{"formula": "Tl3Nb2Se4", "sg": "R3m", "xc": "r2SCAN+rVV10", "D_calc [g/cm3]": 8.52, "energy above the lowest-energy combination of other phases [meV per atom]": 22, "energy of cohesion [eV atom⁻¹]": 4.24, "density of states at the Fermi energy [per eV per atom]": 0.26}
{"formula": "Zn2Mo3O8", "sg": "P63mc", "case": "temperature: 300", "xc": "Boltzmann equation in the hybrid HSE06", "average lattice thermal conductivity at 300 K from the Boltzmann transport equation (HSE06) [W/(m K)]": 9.87, "lowest principal lattice thermal conductivity (LTC) at 300 K from an HSE06 phonon BTE calculation [W/(m K)]": 6.84, "ratio of κ_L along the most conductive direction to that along the least conductive at 300 K (Boltzmann transport, HSE06)": 1.66, "phonon ⟨Γ/ω⟩ at 300 K (HSE06, BTE) [%]": 1.20, "relative coherence contribution to the lattice thermal conductivity at 300 K (BTE, HSE06) [%]": 3.00}
{"formula": "CaBiCoO5", "sg": "P2_1/c", "xc": "HSE06", "calculated minimum direct energy gap [eV]": 2.59, "calculated band gap in the presence of spin-orbit coupling [eV]": 2.55}
{"formula": "Sc4FeBi(010) slab", "sg": "C2/c", "case": "t_film = 12.4 Å", "xc": "TASK", "workfunction [eV]": 2.45}
{"formula": "rhombohedral BiI3", "sg": "R-3", "case": "at the r2SCAN+rVV10 geometry", "xc": "CAM-B3LYP", "calculated bandgap [eV]": 5.50, "experimental value": "optical gap = 1.67 eV (rhombohedral R-3, single crystal)"}
{"formula": "CrP4", "sg": "C2/m", "xc": "r²SCAN", "chromium 3d occupation number per atom": 5.1, "band center ε_3d − E_F of occupied Cr states [eV]": -2.63, "phosphorus 3p occupation number per atom": 3.4, "band center ε_3p − E_F of occupied P states [eV]": -4.88}
{"formula": "Ba8Ag2Ge", "sg": "Cm", "xc": "r²SCAN", "plasma energy [eV]": 1.01, "v_F,rms [×10⁵ m/s]": 1.63, "interconnect figure of merit ρλ [×10⁻¹⁶ Ω m²]": 83.7, "min. plasma freq. [eV]": 0.87, "maximum plasma energy ħω_p [eV]": 1.17, "resistivity × MFP along the best axis [×10⁻¹⁶ Ω m²]": 65.5}
{"formula": "C5H4N4O", "sg": "P2_1/c", "xc": "r2SCAN+rVV10", "d_NN(H–O) [Å]": 1.04, "d_NN(C–H) [Å]": 1.08, "nearest-neighbour N–N distance [Å]": 1.30, "d_NN(C–N) [Å]": 1.33}
{"formula": "Ge4TeSe3", "sg": "R3m", "xc": "HSE06 with spin–orbit coupling", "intrinsic carrier concentration at 300 K [cm⁻³]": 1.3e+17, "intrinsic carrier concentration at 600 K [cm⁻³]": 3e+18, "intrinsic carrier concentration at 900 K [cm⁻³]": 1.2e+19}
{"formula": "VNbO4", "sg": "Pmma", "case": "neutral native vanadium interstitial, 24 atoms/cell", "xc": "r²SCAN", "largest displacement magnitude among host-lattice atoms [Å]": 1.099}
{"formula": "In2AlN3", "sg": "P3m1", "case": "+1.5% [0001] uniaxial strain", "xc": "PBEsol", "atomic volume [Å³ per atom]": 13.8}
{"formula": "MnGa2WO8", "sg": "Cmmm", "xc": "r2SCAN+U", "convex hull distance ΔE_hull [meV per atom]": 41, "D_calc [g/cm3]": 6.87}
{"formula": "C4H3BF2LiNO4", "sg": "Pnma", "xc": "r2SCAN+rVV10", "Pugh ratio (K/G)": 2.40, "P-wave velocity V_P [km/s]": 3.85, "transverse sound velocity [km/s]": 1.99, "mean sound velocity v_m [km/s]": 2.23, "Debye temp. [K]": 299, "minimum lattice thermal conductivity [W/(m K)]": 0.89}
{"formula": "Fm-3m YSb(100) on P63mc CdS(11-20)", "xc": "r2SCAN+rVV10", "remark": "this method failed a lab check: work of separation", "work of separation W_sep [J/m^2]": 0.653}
{"formula": "YHfTaO6", "sg": "P4_2nm", "xc": "DD-r2SCANH", "calculated bandgap [eV]": 5.92}
{"formula": "Al2SSe2", "sg": "Imm2", "xc": "PBEsol", "polycrystalline shear wave velocity [km/s]": 2.426, "θ_D from elastic constants [K]": 278.9}
{"formula": "In3Ga5P7As", "sg": "Pmm2", "xc": "OFR2", "calculated largest gap near E_F [eV]": 0.974, "calculated energy separation between the highest filled and lowest empty states [eV]": 0.974}
{"formula": "Mn2AlB4", "sg": "Immm", "xc": "r²SCAN", "calculated bandgap [eV]": 0.00}
{"formula": "BaMoO3(SeO3)", "sg": "P2_1/c", "xc": "r²SCAN", "avg. Bader charge (Ba) [e]": 1.71, "avg. Bader charge (Mo) [e]": 2.77, "avg. Bader charge (Se) [e]": 2.10, "avg. Bader charge (O) [e]": -1.10}
{"formula": "defect chalcopyrite ZnGa2Te4", "case": "Cr_Zn, in the growth limit that most favours this defect", "xc": "r2SCAN+rVV10 with HSE06 band edges", "remark": "further charges may be stable", "formation energy (charge +3, Fermi level at VBM) [eV]": 1.35, "formation energy (charge +2, Fermi level at VBM) [eV]": 0.66, "formation energy (charge +1, Fermi level at VBM) [eV]": 0.53, "formation energy (charge 0, Fermi level at VBM) [eV]": 0.86, "formation energy (charge -1, Fermi level at VBM) [eV]": 1.84, "formation energy (charge -2, Fermi level at VBM) [eV]": 4.23}
{"formula": "ZrIn2", "sg": "I4_1/amd", "xc": "r²SCAN", "zirconium 4d density of states at the Fermi energy per eV per zirconium atom": 0.62, "indium 5s density of states at the Fermi energy per eV per indium atom": 0.032, "indium 5p density of states at the Fermi energy per eV per indium atom": 0.11}
{"formula": "Rb2K3AgO2Te", "sg": "Pmm2", "xc": "r²SCAN", "average electronic part of the relative permittivity": 3.214, "directionally averaged long-wavelength refractive index": 1.793}
{"formula": "C28H10F8Se4", "sg": "P2_1/c", "case": "cell parameters taken from C28H10F8S4", "xc": "optB88-vdW", "remark": "doubtful", "directionally averaged hole effective mass (harmonic mean) [mₑ]": 1.858}
{"formula": "MgNi4O5(O2)2", "sg": "P2/c", "xc": "r2SCAN+U shifted to the HSE06 gap", "refractive index nearly perpendicular to (100) at a wavelength of 589 nm": 2.54, "n (E ∥ b, λ = 589 nm)": 1.94, "refractive index n for 589 nm light polarised at 6° to the c axis": 2.56}
{"formula": "VMo2Mn5B2", "sg": "P4/mbm", "xc": "r²SCAN", "enthalpy of formation [eV atom⁻¹]": -0.15}
{"formula": "tetragonal zircon BiVO4", "xc": "HSE06", "enthalpy of formation [eV atom⁻¹]": -1.97}
{"formula": "MgAu4Zn5", "sg": "C2/m", "xc": "r²SCAN", "remark": "metallic, and in good metals electrons carry most of the heat", "Pugh ratio (K/G)": 4.82, "P-wave velocity V_P [km/s]": 3.42, "transverse sound velocity [km/s]": 1.38, "mean sound velocity v_m [km/s]": 1.56, "Debye temp. [K]": 185, "minimum lattice thermal conductivity [W/(m K)]": 0.54}
{"formula": "GaAl4Sb5", "sg": "Imm2", "case": "at 600 K", "xc": "r2SCAN+rVV10", "force from third-order IFCs as % of that from second-order IFCs at classical thermal displacements": 24, "four-phonon percentage of the total scattering rate of heat-carrying phonons": 26, "Wigner coherence term as a percentage of total κ_L": 1}
{"formula": "alpha-quartz GeO2", "xc": "HSE06", "calculated minimum direct energy gap [eV]": 5.52, "calculated band gap in the presence of spin-orbit coupling [eV]": 5.46, "experimental value": "band gap = 6.6 eV (hexagonal, quartz type)"}
{"formula": "TiV2Mn", "sg": "Immm", "xc": "WC", "DOS within ~0.4 eV of E_F [states/eV per atom]": 1.041}
{"formula": "FeSi3 on a-ZrO2", "xc": "r²SCAN", "remark": "a learned potential made the glass; this method failed a lab check: effective work function on HfO₂", "effective work function [eV]": 3.94}
{"formula": "TlCrBr2F", "sg": "P4/mmm", "xc": "r2SCAN+U+rVV10", "enthalpy of formation [eV atom⁻¹]": -1.48}